According to r2SCAN+U, MgMoF5 [C2/c] has a mean atomic volume of 13 Å3/atom.

At the DFT-r2SCAN level, Y2Pd5In [No. 107] shows a mean atomic volume of 18 Å3/atom.

According to DFT-r2SCAN, LaPt4In4 [P63/mmc] has a spectral width of the hyperbolic regime of 0.00 eV and a mean imaginary part of the interband dielectric function from 800 to 2500 nm of 36.

At the DFT-r2SCAN level, Ba5Nb3O3F20 [No. 176] shows a single-axis rms displacement u_rms (Ba, 0 K) of 0.040 angstrom, a single-axis rms displacement u_rms (Nb, 0 K) of 0.036 angstrom, a single-axis rms displacement u_rms (O, 0 K) of 0.066 angstrom and a single-axis rms displacement u_rms (F, 0 K) of 0.068 angstrom.

At the DFT-r2SCAN level, Y3HfFe8 [No. 160] shows an average Bader charge of Y of 1.41 e, an average Bader charge of Hf of 1.16 e and an average Bader charge of Fe of -0.67 e.

At the optB88-vdW level, Cs2SrSn2Se4 [No. 12] shows a mean atomic volume of 37 Å3/atom.

According to r2SCAN+rVV10 with HSE06 band edges, LiBr(110) deposited on CuInS2(110) has a VBM of LiBr relative to CuInS2 of -2.19 eV and a CBM of LiBr relative to CuInS2 of 2.76 eV.

At the r2SCAN+U level, Mg3ZnV8O16 [C2] shows a largest sphere-integrated spin magnetic moment of 1.50 Bohr magnetons and an energy of the lowest competing magnetic order relative to the lowest altermagnetic order of -2.6 meV per magnetic atom.

According to DFT-r2SCAN, Ru5CuSi4 [No. 123] has an imaginary part of the interband dielectric function at 0.5 eV of 30, an imaginary part of the interband dielectric function at 0.75 eV of 14, an imaginary part of the interband dielectric function at 1 eV of 18, an imaginary part of the interband dielectric function at 1.25 eV of 13, an imaginary part of the interband dielectric function at 1.5 eV of 30 and an imaginary part of the interband dielectric function at 2 eV of 13.

According to DD-RSH-CAM, interstitial H in monoclinic AlNbO4 [C2/m] has a transition level ε(1+/0) measured from the VBM of 4.86 eV, a donor ionization energy (1+/0) of 1.78 eV, an acceptor ionization energy (0/1-) of 6.05 eV and a transition level ε(0/1-) measured down from the CBM of 0.60 eV.

According to OFR2, BeZn3Te4 [No. 121] (under biaxial strain of -1% in the (001) plane) has a mean atomic volume of 26 Å3/atom.

According to DFT-r2SCAN, CaSc2Mg [No. 99] has a net magnetic moment μ of 0.3 μB per atom.

At the DFT-r2SCAN level, Heusler DyPd2Sn shows a R(450 nm) of 24 %, a R(550 nm) of 54 %, a R(633 nm) of 56 % and a R(650 nm) of 58 %.

At the HSE06+D3 level, LiNiPO4 [Pnma] (remark: D3 may have made this false) shows a cell length a of 9.966 angstrom, a lattice constant b of 5.799 angstrom and a unit-cell parameter c of 4.633 angstrom. Experimentally, it has a = 10.036, b = 5.856, c = 4.676 Å (powder X-ray diffraction, on the paper's own axes).

According to r2SCAN+rVV10, the 119Sn Mössbauer spectrum of C3H10Br3NSn [P21] has an isomer shift at Sn nuclei (CaSnO3 or SnO2 standard) of 3.50 mm/s, a Mössbauer quadrupole splitting of tin of 1.05 mm/s, a Vzz(Sn) of -12.7 ×10²¹ V/m² and a Sn quadrupolar asymmetry parameter ηQ of 0.12.

At the DFT-r2SCAN level, Ag3AuIn8 [No. 221] shows a DOS at the Fermi level (SOC included) of 0.33 per eV per atom.

According to r2SCAN with HSE06 band edges, Cu on the Sr site (CuSr) in SrCu2O2 [No. 141] has a photoluminescence linewidth at 300 K for recombination of a valence-band hole with the defect in charge state -3 of 0.44 eV.

According to PET-OMAD-S (machine-learned potential), Ag3TlHfS4 [No. 215] has a heat of formation of -0.6 eV per atom.

According to r2SCAN+rVV10, Ag2MnGeTe4 [I-42m] (at 300 K) has an intragrain lattice thermal conductivity along a for a grain size of 100 nm of 0.80 W/m-K, a lattice thermal conductivity along the b axis within a single 100 nm grain of 0.80 W/m-K and a c-axis lattice thermal conductivity of a single 100 nm grain of 0.55 W/m-K.

At the DFT-r2SCAN level, Sc4PtC2 [No. 63] shows a closest Sc–C contact distance of 2.28 angstrom and a closest Sc–Pt contact distance of 2.66 angstrom.

According to r2SCAN+rVV10 with HSE06 band edges, HgCdTe2(100) [zincblende (110)] deposited on NdPO4(001) (remark: 4f levels left out) has a VBM of HgCdTe2 relative to NdPO4 of 3.75 eV and a CBM of HgCdTe2 relative to NdPO4 of -3.33 eV.

According to r2SCAN+rVV10, CrSiTe3 [R-3] has an E_VBM − E_VBM(opposite spin) of 0.11 eV and an E_CBM(opposite spin) − E_CBM of 0.35 eV.

According to MGGAC, FePt3Ni12 [No. 123] has a calculated band gap Eg of 0.0 eV.

At the r2SCAN+rVV10 level, amorphous Ga0.66In0.34Ox (remark: a learned potential made the glass) shows a phonon heat capacity Cv(100 K) in the harmonic approximation of 0.186 kJ/(kg K), a phonon heat capacity Cv(150 K) in the harmonic approximation of 0.274 kJ/(kg K), a phonon heat capacity Cv(200 K) in the harmonic approximation of 0.343 kJ/(kg K), a phonon heat capacity Cv(250 K) in the harmonic approximation of 0.395 kJ/(kg K), a phonon heat capacity Cv(300 K) in the harmonic approximation of 0.433 kJ/(kg K) and a phonon heat capacity Cv(400 K) in the harmonic approximation of 0.482 kJ/(kg K).

According to DFT-r2SCAN, the (11-20) surface of rhombohedral LaCuO3 (2 O termination above O, from the bulk band edges) has a CBM depth below vacuum of 5.7 eV.

According to r2SCAN+rVV10, Rb2Li2TiS4 [No. 132] has a heat of formation of -1.6 eV per atom.

At the r2SCAN+rVV10 level, C3H14Cl5N [Cc] shows a Cl 3p electron count per atom (filled states) of 5.4 and an occupied Cl 3p band centre relative to the VBM of -1.02 eV.

According to DFT-HSE06, the (101) surface of Fe5Co4Pd [P4/m] (10.4 Å film) (remark: doubtful) has a spin polarization near EF of 64.98 %.

At the DFT-r2SCAN level, Ti4AlSnC2 [P-6m2] shows a closest Ti–C contact distance of 2.12 angstrom, a closest Ti–Al contact distance of 2.88 angstrom and a closest Ti–Sn contact distance of 2.95 angstrom.

According to r2SCAN+rVV10, CuTaPS5 [No. 2] has a shear modulus of 15.9 GPa, an elastic modulus (E) of 39.9 GPa, a Poisson's ratio of 0.25, a crystal density of 4.29 g/cm³, a bulk modulus −V(∂P/∂V) of 21.9 GPa and a universal anisotropic index of 4.2.

According to r2SCAN+rVV10, La4BiPTe2 [No. 10] has an occupied Bi 6p band centre relative to EF of -2.26 eV, a P 3p electron count per atom (filled states) of 3.8, an occupied P 3p band centre relative to EF of -2.67 eV, a Te 5s electron count per atom (filled states) of 1.6, an occupied Te 5s band centre relative to EF of -11.90 eV and a Te 5p electron count per atom (filled states) of 4.4.

According to DFT-HSE06, Be on the Ga site (BeGa) in zincblende GaAs has a net spin moment at charge -1 of 0 Bohr magnetons.